Calculated properties

crystal	symmetry	case	method	remark	result	experimental value
PtSi(101) on top of Rh(100), lattice match 3	-	-	r2SCAN+rVV10	-	work of separation per unit area 4.20 J m⁻²; shortest distance across the interface 2.31 Å; CPD -0.0323 eV	-
AsMn$_2$Pd$_8$	P4/mmm, tetragonal	-	r2SCAN	-	shortest Pd–As bond length 2.48 Å; shortest Mn–Pd bond length 2.74 Å; shortest Pd–Pd bond length 2.76 Å	-
GaMg$_6$Sn$_2$	Immm, orthorhombic	-	r2SCAN	-	average volume per atom 24.6 Å^3/atom	-
BeGa$_2$N$_4$Th	P3$_1$21, trigonal	-	r2SCAN	-	bulk modulus 178 GPa	-
Cd$_4$HgO$_5$	C2/m, monoclinic	-	optB88-vdW	-	density of electronic states g(E) within roughly 0.4 eV on either side of the Fermi level 0.345 states/eV per atom	-
Hf$_2$NiS$_4$	Cm, monoclinic	-	r2SCAN	-	elastic stiffness C11 123 GPa; elastic stiffness C12 30.7 GPa; elastic stiffness C13 56.8 GPa; elastic stiffness C22 183 GPa; elastic stiffness C23 56.5 GPa; elastic stiffness C33 135 GPa	-
IrNi$_4$V	C2/m, monoclinic	-	r2SCAN	-	average Bader volume per V atom 9.1 Å3; average Bader volume per Ni atom 10.8 Å3; average Bader volume per Ir atom 16.4 Å3	-
HfNi$_2$Si$_3$	I4/mmm, tetragonal	-	r2SCAN	-	spectral position of the reflectivity minimum 450 nm; dip reflectance 47 %	-
CdCs$_2$O$_4$Sn	I$\bar{4}$, tetragonal	-	r2SCAN	-	shear elastic modulus 15 GPa; elastic modulus 41 GPa	-
Cl$_6$LiPuSn	P$\bar{3}$1c, trigonal	-	r2SCAN+U	-	shortest Li–Cl bond length 2.59 Å; shortest Pu–Cl bond length 2.73 Å; shortest Sn–Cl bond length 2.86 Å	-
Dy/BP(001) Schottky junction	-	-	r2SCAN	-	interface energy E$_{int}$ -1.16 J m⁻²	-
Ni2Ge on In2AsP(110)	-	-	r2SCAN with HSE06 band edges	this method failed a lab check: a barrier's change between two contacts on one III–V crystal; this method failed a lab check: a barrier's change between two nitrides or other such compounds on Si or Ge	n-type Schottky barrier height -0.0148 eV; p-type Schottky barrier height 0.766 eV	-
B$_3$N$_2$P	Cmcm, orthorhombic	-	AFQMC	-	atomisation energy per atom 5.857 eV per atom	-
MgY3GaSi	I4/mmm	-	PET-OMAD-S (machine-learned potential)	-	bulk modulus 57 GPa	-
Au$_3$Cu$_2$V	P4/mmm, tetragonal	-	r2SCAN	not the ground state; doubtful	heat of formation -0.01 eV per atom	-
GePt$_3$W$_2$	Cm, monoclinic	-	LDA	-	density of electronic states g(E) within roughly 0.2 eV on either side of the Fermi level 0.590 states/eV per atom	-
Au$_2$Mg$_8$Pd	C2/m, monoclinic	-	r2SCAN	-	elastic stiffness C46 3.0 GPa	-
Nb2AuC	P63/mmc	+2% biaxial strain in the (11-20) plane	r2SCAN	-	length of lattice vector a 3.196 Å; unit-cell edge length c 14.10 Å; calculated density 10.72 g/cm³; mean nearest-neighbour distance 2.371 Å; minimum distance from Nb to its nearest neighbors 2.175 Å; longest center-to-vertex distance in the Nb coordination polyhedron 2.208 Å	unstrained Nb2AuC (P63/mmc): a = 3.175, c = 14.062 Å (powder, X-ray diffraction)
Br$_4$CaYb	Cmmm, orthorhombic	-	r2SCAN+rVV10	-	average electron effective mass 0.62 mₑ	-
monolayer HfSe2 on Pt(111)	-	-	r2SCAN+rVV10	-	unrelaxed work of adhesion 0.938 J m⁻²; interlayer distance 2.50 Å; WF of the contact 5.85 eV; vacuum-level shift ΔE$_{vac}$ upon sheet adsorption -0.826 eV	-
GeIr$_2$Si$_3$Ti$_4$	Immm, orthorhombic	-	PET-OMat-S (machine-learned potential)	-	aggregate shear-wave velocity V$_S$ 3.492 km/s; Debye temperature (elastic) 468.1 K	-
orthorhombic BiMnO$_3$	-	-	r2SCAN+U	-	effective density of states in the valence band at 300 K 1.5e+20 per cm³; energy separation to the next valence band of the same spin 0.35 eV; magnitude of the VBM offset between spin channels 0.73 eV	-
LaPbPd	P$\bar{6}$2m, hexagonal	-	r2SCAN	-	computed bandgap 0.00 eV	-
AlB$_8$TaZr$_2$	P6/mmm, hexagonal	-	r2SCAN	metallic, and in good metals electrons carry most of the heat	Pugh's ratio B/G 1.38; longitudinal sound velocity 8.25 km/s; speed of sound (transverse waves) 5.01 km/s; mean sound speed 5.54 km/s; T$_D$ 778 K; minimum lattice thermal conductivity 2.3 W/(m K)	-
MgHg4S5	I-4m2	interstitial Zn	the study of a defect (r2SCAN+rVV10, against HSE06's band edges)	-	defect formation energy (DFE) with E$_F$ at the center of the band gap, under defect-favoring growth conditions 0.42 eV; formation energy of the interstitial with the Fermi level at midgap, referenced to the pure element -1.04 eV	-
Cl$_4$KU	C2/c, monoclinic	-	r2SCAN+U	-	c-axis hole mass m$_h$,c 0.16 mₑ; hole effective mass perpendicular to the bc plane 13 mₑ; hole mass along the b-axis 36 mₑ	-
CdGe6Te7	R3m	-	r2SCAN+rVV10	-	r2SCAN phonon thermal conductivity in the a direction at 300 K from Boltzmann transport theory 1.70 W/(m K); lattice contribution to the thermal conductivity along b at 300 K (Boltzmann transport, r2SCAN meta-GGA) 1.70 W/(m K); c-axis κ$_{lat}$ at 300 K from first-principles Boltzmann transport (r²SCAN) 0.63 W/(m K); phonon MFP at 50% of cumulative κ$_L$ at 300 K from the Boltzmann transport equation with r2SCAN 6.7 nm; isotopically pure average lattice thermal conductivity at 300 K (r2SCAN, BTE) 1.36 W/(m K); four-phonon contribution to the total scattering rate of heat-carrying phonons at 300 K (BTE, r2SCAN) 16.0 %	-
CaBi2O4	C2/m	at 600 K	r2SCAN+rVV10	-	frequency at 50% cumulative lattice thermal conductivity for 100 nm grains 63 cm-1; frequency at 90% cumulative lattice thermal conductivity for 100 nm grains 274 cm-1	-
Ge$_{0.5}$Te$_{0.5}$ glass	-	-	r2SCAN+rVV10	a learned potential made the glass	mass density (ρ) 5.531 g/cm³; Young's modulus E 29.545 GPa; mean coordination 3.017; mean bond length ⟨d⟩ 2.698 Å; formation energy relative to the pure elements 0.066 eV per atom	-
Mg2P2Se6	R-3	Sb on Se's site	HSE06	-	acceptor level (0/-1) below E$_c$ 1.52 eV	-
Ac$_2$Rb$_3$Te$_6$U	C2/m, monoclinic	-	r2SCAN+rVV10	-	zz component of the Ac electric-field-gradient tensor in its principal axis system 5.54 ×10²¹ V/m²; Ac-site field-gradient asymmetry parameter 0.02	-
α-O$_4$Sr$_2$V	-	(100) biaxial strain, ε = +2.4%	r2SCAN+D3(BJ)-ATM	-	average volume per atom 13.4 Å^3/atom	unstrained O4Sr2V (I4/mmm): volume = 13.22 Å³/atom (diffraction)